compound & symmetry & case & theory & remark & result & measured \\
\hline
Ba₂Pd₂Sr & Immm & - & DFT-r2SCAN & - & reflectance (450 nm) 44 %; reflectance (550 nm) 40 %; reflectance (633 nm) 43 %; reflectance (650 nm) 44 % & - \\
largely disordered Hf3Ba on amorphous ZrO2 & - & - & DFT-r2SCAN & a learned potential made the glass & work function of the parted electrode 2.747 eV; unrelaxed work of separation 4.433 J/m² & - \\
pyrochlore O₇Ti₂Tm₂ & - & Va_Ti, at the allowed chemical potentials that minimize its formation energy & r2SCAN with HSE06 band edges & - & formation energy with Fermi level in mid gap 3.20 eV & - \\
Sc4AuC2Sb & P-6m2 & - & DFT-r2SCAN & - & absorption of a small sphere in water (400 to 700 nm) 15 μm²/μm³; absorption of a small sphere in water (700 to 1350 nm) 7.6 μm²/μm³ & - \\
monoclinic Ga2S3 & Cc & S vacancy, site 4a at 0.2 0.09 0.63 & DFT-HSE06 & further charges may be stable & transition level above valence band (+2/0) 0.63 eV; transition level below conduction band (+2/0) 2.32 eV; transition level above valence band (0/-2) 2.51 eV; transition level below conduction band (0/-2) 0.43 eV & - \\
WC (101̄0) [P6̄m2]/CuAl (001) [C2/m] & - & - & r2SCAN+rVV10 & - & work of separation 3.64 J/m²; shortest distance across 2.08 Å; contact potential 1.47 eV & - \\
GaO₆SbSn & P3̄1c & electrons & HSE06 with spin–orbit coupling & - & Seebeck coefficient at 600 K (doping 1e+18 per cm³) -394 μV/K; Seebeck coefficient at 600 K (doping 1e+19 per cm³) -204 μV/K; Seebeck coefficient at 600 K (doping 1e+20 per cm³) -65 μV/K & - \\
CaGe₂O₇Ti & C2 & (001)-plane biaxial strain: +0.5% & MACE-MPA-0 (machine-learned potential) & - & energy relative to the unstrained cell 0.342 meV/atom; mean in-plane stress, positive in tension 0.856 GPa & - \\
Fe₂LaSi & R3m & - & DFT-r2SCAN & - & site moments (La) -0.26 μB; site moments (Si) -0.04 μB & - \\
Ga₃Ru₂Y₃ & Cmcm & - & DFT-r2SCAN & - & electrons per atom (filled shells, Y 4d) 2.0; band centre from the Fermi level (filled shells, Y 4d) -2.07 eV; electrons per atom (filled shells, Ru 4d) 7.5; band centre from the Fermi level (filled shells, Ru 4d) -1.95 eV; electrons per atom (filled shells, Ga 4s) 1.1; band centre from the Fermi level (filled shells, Ga 4s) -6.69 eV & - \\
tetragonal HfO₂ & - & uniaxially strained by -0.8% along [110] & DFT-HSE06 & - & volume 11 Å³ per atom & unstrained HfO2 (P21/c): volume = 11.53 Å³/atom (diffraction) \\
BCLi & P6₃/mmc & - & DFT-r2SCAN & - & strongest Raman line 1183 cm-1; strongest Raman line percent of area 99; strongest Raman line efficiency 22000 ×10⁻⁹ per cm per sr; total Raman efficiency 22000 ×10⁻⁹ per cm per sr; mean electronic permittivity 10.11 & - \\
GeIrLa₄ & P2₁/m & - & DFT-r2SCAN & - & net spin moment (with spin-orbit coupling) 0.68 μB per formula unit & - \\
Ca2Rh3Si & P63/mmc & - & DFT-r2SCAN & - & mean Bader basin volume (Ca) 12.4 Å³; mean Bader basin volume (Rh) 21.1 Å³; mean Bader basin volume (Si) 14.4 Å³ & - \\
Ga₂Nb₂Ta & P4/mbm & - & DFT-r2SCAN & - & energy of formation -0.4 eV per atom & - \\
C16H6Cl14Si2 & P-1 & - & r2SCAN+rVV10 & - & calculated least direct gap 3.97 eV & - \\
MgO₆Rh₂Sn & R3 & - & DFT-r2SCAN & - & largest Pockels coefficient 2.81 pm/V; largest n3r 64.5 pm/V; largest n3r over the permittivity along the field 5.04 pm/V & - \\
Br₂Nb₂SSe & Imm2 & - & DFT-r2SCAN & - & mean electron mass 1.60 electron masses & - \\
C₂MoTi₂ & C2/m & - & DFT-r2SCAN & - & field gradient Vzz (Mo) -15.8 ×10²¹ V/m²; field gradient's asymmetry (Mo) 0.93; quadrupole coupling size (Mo) 8.42 MHz; highest NQR line (Mo) 2.25 MHz & - \\
CuGe₂PdSc & I4̄m2 & (001)-plane biaxial strain: -2.4% & DFT-HSE06 & - & lowest optical phonon at the zone centre (negative if imaginary) 94.70 cm⁻¹ & - \\
PtRh₃ & I4/mmm & - & WC & - & density of states within about 0.2 eV of the Fermi level 1.499 states/eV per atom; mean Fermi velocity 4.023 10⁵ m/s & - \\
CoTe & P6₃/mmc & - & DFT-r2SCAN & - & reflectance (450 nm) 44 %; reflectance (550 nm) 48 %; reflectance (633 nm) 51 %; reflectance (650 nm) 51 % & - \\
C₃Ge₃Nb₄Ti₂ & C2/c & - & DFT-r2SCAN & - & resistivity times mean free path along worst axis 22.9 ×10⁻¹⁶ Ω m² & - \\
O₆SbScTi & P3̄1c & Nb_Ti & r2SCAN with HSE06 band edges & - & unpaired electrons (charge +1) 0.00; unpaired electrons (charge 0) 1; unpaired electrons (charge -1) 0.00 & - \\